DFT results

Formula, Space group, observed, Method, Incompressibility [GPa]
N4ScZr4, "I4/m, no. 87", -, r2SCAN, 204
O10Sn2Ti3, "P4_2/mnm, no. 136", -, r2SCAN+rVV10, 227
AgBa6Cu, "P-31c, no. 163", -, r2SCAN, 11
2H-MoTe2, -, "bulk modulus = 39.41 GPa (powder, synchrotron X-ray diffraction in a diamond anvil cell)", r2SCAN+rVV10, 40
KAg23Ni7InF48, P-1, -, r2SCAN+U, 67
RbInO2, R-3m, -, PBEsol+D3, 93
SrRh4P3, P4/mmm, -, r2SCAN, 124
Ti2TaB6, P6/mmm, -, r2SCAN, 281